Computed values

crystal  space group  system  method  remark  result  measured
Ti2In  #194  -  MACE-MPA-0 (machine-learned potential)  -  lowest Γ-point phonon frequency excluding acoustic modes (imaginary reported as negative) 50.38 cm^-1  -
PtCu2In  #123  -  DFT-PBEsol  -  lowest Γ-point phonon frequency excluding acoustic modes (imaginary reported as negative) 103.7 cm^-1; phonon resistivity ρph perpendicular to c at room temperature 7.825 uOhm cm; phonon-limited resistivity along the c axis at room temperature 14.19 uOhm cm; total EPC strength λ 0.342; electron mean free path λ (300 K) 11.45 nm  -
GeSiC2  R3m  -  DFT-PBEsol  -  lowest Γ-point phonon frequency excluding acoustic modes (imaginary reported as negative) 163.2 cm^-1; average lattice thermal conductivity at room temperature 188.1 W m⁻¹ K⁻¹; κL perpendicular to c at room temperature 216.2 W m⁻¹ K⁻¹; lattice thermal conductivity in the c direction at room temperature 131.9 W m⁻¹ K⁻¹; Tr(κL)/3 at room temperature with zero isotopic mass variance 241.4 W m⁻¹ K⁻¹  -
AuBiTe2  #166  cell parameters taken from InBiTe2  HSE12  -  lowest Γ-point phonon frequency excluding acoustic modes (imaginary reported as negative) -68.47 cm^-1  -
BaPtGa2  #166  -  DFT-PBEsol  -  lowest Γ-point phonon frequency excluding acoustic modes (imaginary reported as negative) 60.09 cm^-1  -
Cs2TlCl3  #71  -  DFT-PBEsol  -  lowest Γ-point phonon frequency excluding acoustic modes (imaginary reported as negative) -49.92 cm^-1; average ε∞ 3.026; directionally averaged long-wavelength refractive index 1.740  -
Hf3Sb  #223  cell parameters taken from Ti3Sb  DFT (r2SCAN)  -  lowest Γ-point phonon frequency excluding acoustic modes (imaginary reported as negative) 105.6 cm^-1  -
Zr2WIn  #123  -  DFT (r2SCAN)  -  lowest Γ-point phonon frequency excluding acoustic modes (imaginary reported as negative) 117.5 cm^-1  -
BAl3P2Sb2  #8  -  DFT (r2SCAN)  -  lowest Γ-point phonon frequency excluding acoustic modes (imaginary reported as negative) 52.09 cm^-1  -
Ti3VC2N2  #65  -  GFN1-xTB (tight binding)  -  lowest Γ-point phonon frequency excluding acoustic modes (imaginary reported as negative) 151.9 cm^-1  -
Ru3Co4Ag  Cm  -  PET-OMat-S (machine-learned potential)  -  lowest Γ-point phonon frequency excluding acoustic modes (imaginary reported as negative) 82.24 cm^-1  -
TiCoIrSn  #119  -  DFT (r2SCAN)  -  lowest Γ-point phonon frequency excluding acoustic modes (imaginary reported as negative) 131.8 cm^-1  -
calcite-type zinc carbonate  -  under 3 GPa  DFT (r2SCAN)  -  lowest Γ-point phonon frequency excluding acoustic modes (imaginary reported as negative) 155.7 cm^-1; average lattice thermal conductivity at room temperature 6.856 W m⁻¹ K⁻¹; κL perpendicular to c at room temperature 6.671 W m⁻¹ K⁻¹; lattice thermal conductivity in the c direction at room temperature 7.223 W m⁻¹ K⁻¹; Tr(κL)/3 at room temperature with zero isotopic mass variance 6.981 W m⁻¹ K⁻¹  ZnCO3 (R-3c): thermal conductivity 3.47 W/(m K) (polycrystal, 308 K, Birch-type apparatus on machined disks); ZnCO3 (R-3c) at ambient pressure: thermal conductivity 3.43 W/(m K) (polycrystal, 97% dense, 308 K, steady state); ZnCO3 (smithsonite, R-3c) at ambient pressure: thermal conductivity 2.56 W/(m K) (298 K)
TaWCSe2  #156  -  r2SCAN+D3(BJ)  -  lowest Γ-point phonon frequency excluding acoustic modes (imaginary reported as negative) 106.8 cm^-1  -
AuPS2  #8  ε_[001] = +0.8%, uniaxial  HSE06+D3  -  lowest Γ-point phonon frequency excluding acoustic modes (imaginary reported as negative) 93.42 cm^-1  -
K3ScCl6  R-3  -  HSE12  -  lowest Γ-point phonon frequency excluding acoustic modes (imaginary reported as negative) 54.46 cm^-1  -
BaFe2PAs  I4mm  -1.5% uniaxial strain along [100]  DFT-PBEsol  -  lowest Γ-point phonon frequency excluding acoustic modes (imaginary reported as negative) 100.9 cm^-1  -
TaB2 (tantalum diboride)  #194  -  hybrid DFT (HSE06)  -  lowest Γ-point phonon frequency excluding acoustic modes (imaginary reported as negative) 95.11 cm^-1  -
Pd2NiGa  #123  -  hybrid DFT (HSE06)  -  lowest Γ-point phonon frequency excluding acoustic modes (imaginary reported as negative) 114.9 cm^-1  -
1T-platinum ditelluride  -  -2.4% (0001) biaxial strain  DFT-PBEsol  doubtful: it relaxed to a cell whose proportions differ from the given one's by over 8%  lowest Γ-point phonon frequency excluding acoustic modes (imaginary reported as negative) 109.1 cm^-1  -
CaZnP  #12  +3% [010] uniaxial strain, lateral dimensions fixed  hybrid DFT (HSE06)  -  lowest Γ-point phonon frequency excluding acoustic modes (imaginary reported as negative) 121.3 cm^-1  -
Mg2PtAg  P4/mmm  -  PET-MAD-S 1.6 (machine-learned potential)  -  lowest Γ-point phonon frequency excluding acoustic modes (imaginary reported as negative) 84.24 cm^-1  -
VMo4  #166  -  DFT-PBEsol  -  lowest Γ-point phonon frequency excluding acoustic modes (imaginary reported as negative) 211.8 cm^-1; phonon resistivity ρph perpendicular to c at room temperature 5.208 uOhm cm; phonon-limited resistivity along the c axis at room temperature 5.311 uOhm cm; total EPC strength λ 0.277; electron mean free path λ (300 K) 15.40 nm  -
K3NaTe4O10  #6  -  DFT-PBEsol  -  lowest Γ-point phonon frequency excluding acoustic modes (imaginary reported as negative) -105.3 cm^-1; average ε∞ 3.137; directionally averaged long-wavelength refractive index 1.771  -